compound & space group & system & experimental value & theory & remark & result \\
\hline
PdTi & P4/mmm & In_Pd center, sublattice concentration 1/16 & - & TM & - & D(E) averaged from about 0.4 eV below to about 0.4 eV above E_F 1.161 states/eV per atom \\
S2SnSr & R-3m & - & - & DFT-PBEsol & - & m_e* 0.26 mₑ \\
zircon-type ZrSiO4 & - & nearest-neighbor F_O–Y_Zr pair & - & DFT-HSE06 & the host may rearrange around F_O–Y_Zr(-2) & metastable trap level E_t − E_v (2-/-) 5.43 eV; metastable trap depth E_c − E_t (2-/-) 1.02 eV \\
Au4Ho & I4/m & - & - & DFT-r2SCAN & - & shear elastic modulus 31.7 GPa; Young modulus 87.9 GPa; Poisson ratio (ν) 0.39; density 16.8 g/cm3; incompressibility K 130 GPa; universal anisotropy index (5G_V/G_R + K_V/K_R − 6) 1.4 \\
Ba3Ge2Mg & Ibam & electrons & - & HSE06+SOC & - & thermopower at 300 K for a doping level of 1e+18 cm⁻³ -364 uV/K; thermopower at 300 K for a doping level of 1e+19 cm⁻³ -180 uV/K; thermopower at 300 K for a doping level of 1e+20 cm⁻³ -70 uV/K; thermopower at 300 K for a doping level of 1e+21 cm⁻³ -56 uV/K \\
Ag2ZnNiF6 & P-1 & - & - & r2SCAN+U & - & average Bader volume per Ag atom 17.9 Å³; average Bader volume per Zn atom 8.2 Å³; average Bader volume per Ni atom 8.4 Å³; average Bader volume per F atom 11.7 Å³ \\
B11H6NO18 & C2/c & - & volume 10.35 Å³/atom (296 K, diffraction) & r2SCAN+rVV10 & - & cell volume per atom 9.9 Å3/atom \\
Cd5Se2Te4Zn & P3m1 & - & - & DFT-HSE06 & - & m_e* 0.11 mₑ \\
AgBaCaSr2 & P4/mmm & - & - & DFT-r2SCAN & - & real part of the dielectric function at 633 nm -4.7; imaginary part of the dielectric function at 633 nm 6.6 \\
CaYSe2 & R-3m & - & - & DFT-PBEsol & - & cell volume per atom 23.9 Å3/atom \\
Cl6CuI2Rb & P-1 & - & - & r2SCAN+rVV10 & - & E_hull 102 meV/atom; E_coh 2.36 eV per atom; density 3.31 g/cm3; DFT+SOC formation energy -0.788 eV per atom \\
monoclinic Ta2O5 (100) on top of cubic LaAlO3 (110) & - & - & - & r2SCAN+rVV10 with HSE06 band edges & - & band offset VBM(Ta2O5) − VBM(LaAlO3) -0.21 eV; band offset CBM(Ta2O5) − CBM(LaAlO3) -0.39 eV \\